{"compound": "monoclinic CaNi₃ZnAl", "space_group": "P2/m, monoclinic", "system": "uniaxial strain ∥ [100]: -0.5%", "method": "r²SCAN", "lattice constant a [angstrom]": 4.932, "cell length b [angstrom]": 3.958, "unit cell dimension c [angstrom]": 5.109, "crystallographic density D_x [g/cc]": 5.804, "⟨d_NN⟩ [angstrom]": 2.523, "shortest Zn–neighbor distance in the first coordination shell [angstrom]": 2.536}
{"compound": "TeS2", "space_group": "C2", "method": "r2SCAN+rVV10", "lattice constant a [angstrom]": 7.898, "cell length b [angstrom]": 4.174, "unit cell dimension c [angstrom]": 4.914, "crystallographic density D_x [g/cc]": 3.930, "⟨d_NN⟩ [angstrom]": 2.206, "cell angle beta (conventional cell) [degrees]": 90.19}
{"compound": "ZrScCu2Si2", "space_group": "P21/m", "method": "r²SCAN", "lattice constant a [angstrom]": 6.521, "cell length b [angstrom]": 3.958, "unit cell dimension c [angstrom]": 7.207, "crystallographic density D_x [g/cc]": 5.702, "⟨d_NN⟩ [angstrom]": 2.508, "cell angle beta (conventional cell) [degrees]": 90.20}
{"compound": "M-type lutetium tantalate", "system": "oxygen-site phosphorus (PO) (3-fold site), 1 out of 16", "method": "HSE06", "lattice constant a [angstrom]": 7.106, "cell length b [angstrom]": 11.15, "unit cell dimension c [angstrom]": 5.137, "⟨d_NN⟩ at the dopant site [angstrom]": 2.426, "relative change in volume per atom [%]": 5.495}
{"compound": "orthorhombic Ni₃Ag₃Sn₂", "space_group": "Pmm2, orthorhombic", "method": "r²SCAN", "lattice constant a [angstrom]": 4.407, "cell length b [angstrom]": 5.633, "unit cell dimension c [angstrom]": 5.055}
{"compound": "orthorhombic Nb₈Al", "space_group": "Fmmm, orthorhombic", "method": "r²SCAN", "lattice constant a [angstrom]": 4.620, "cell length b [angstrom]": 9.832, "unit cell dimension c [angstrom]": 14.11, "crystallographic density D_x [g/cc]": 7.980, "⟨d_NN⟩ [angstrom]": 2.814}
{"compound": "Heusler LiPd₂Ge", "experiment": "a = 6.008 Å (Heusler L21, 300 K, powder XRD)", "method": "vdW-DF3-opt2", "lattice constant a [angstrom]": 6.033}
{"compound": "hexagonal MnPtGa", "experiment": "a = 4.331, c = 5.574 Å (300 K, neutron powder diffraction)", "method": "r²SCAN", "lattice constant a [angstrom]": 4.322, "unit cell dimension c [angstrom]": 5.601}
{"compound": "Ca6HfS8", "space_group": "Fm-3m", "method": "r²SCAN", "lattice constant a [angstrom]": 11.31}
{"compound": "rhombohedral InAl₃As₂Sb₂", "space_group": "R3m, rhombohedral", "system": "pressurized to 1.5 GPa", "method": "HSE06", "lattice constant a [angstrom]": 4.232, "unit cell dimension c [angstrom]": 41.51, "crystallographic density D_x [g/cc]": 4.559, "⟨d_NN⟩ [angstrom]": 2.551, "shortest As–neighbor distance in the first coordination shell [angstrom]": 2.436, "longest As–neighbour distance in the first coordination sphere [angstrom]": 2.634}
{"compound": "rhombohedral SrSnZr₂O₆", "space_group": "R3, rhombohedral", "system": "pressurized to 4 GPa", "method": "r²SCAN", "lattice constant a [angstrom]": 5.715, "unit cell dimension c [angstrom]": 14.95, "crystallographic density D_x [g/cc]": 5.710, "⟨d_NN⟩ [angstrom]": 2.120}
{"compound": "monoclinic potassium lead chloride (KPb₂Cl₅)", "space_group": "P2₁/c, monoclinic", "method": "revPBE+D3", "remark": "it relaxed far from the starting structure", "lattice constant a [angstrom]": 8.886, "cell length b [angstrom]": 7.911, "unit cell dimension c [angstrom]": 12.521, "β [degrees]": 90.04}
{"compound": "Hf2Sc4CuAu", "space_group": "Pmmm", "method": "r²SCAN", "lattice constant a [angstrom]": 3.203, "cell length b [angstrom]": 6.405, "unit cell dimension c [angstrom]": 8.095, "crystallographic density D_x [g/cc]": 7.973, "⟨d_NN⟩ [angstrom]": 2.950, "shortest Au–neighbor distance in the first coordination shell [angstrom]": 2.901}
{"compound": "InGaO₃ II", "experiment": "a = 3.31, c = 12.039 Å (diffraction)", "method": "SCAN", "lattice constant a [angstrom]": 3.319, "unit cell dimension c [angstrom]": 12.031}
{"compound": "Mn3Pt", "space_group": "P-4m2", "method": "PBEsol", "lattice constant a [angstrom]": 3.662, "unit cell dimension c [angstrom]": 3.753, "crystallographic density D_x [g/cc]": 11.87, "⟨d_NN⟩ [angstrom]": 2.571, "shortest Mn–neighbor distance in the first coordination shell [angstrom]": 2.571, "longest Mn–neighbour distance in the first coordination sphere [angstrom]": 2.673}
{"compound": "trigonal indium antimonide (InSb)", "space_group": "P3m1, trigonal", "system": "indium-site tellurium (TeIn), 1 out of 18", "method": "r²SCAN", "lattice constant a [angstrom]": 4.651, "unit cell dimension c [angstrom]": 7.634, "⟨d⟩ from the doped site to its 4 NNs [angstrom]": 3.054, "relative change in volume per atom [%]": 1.549}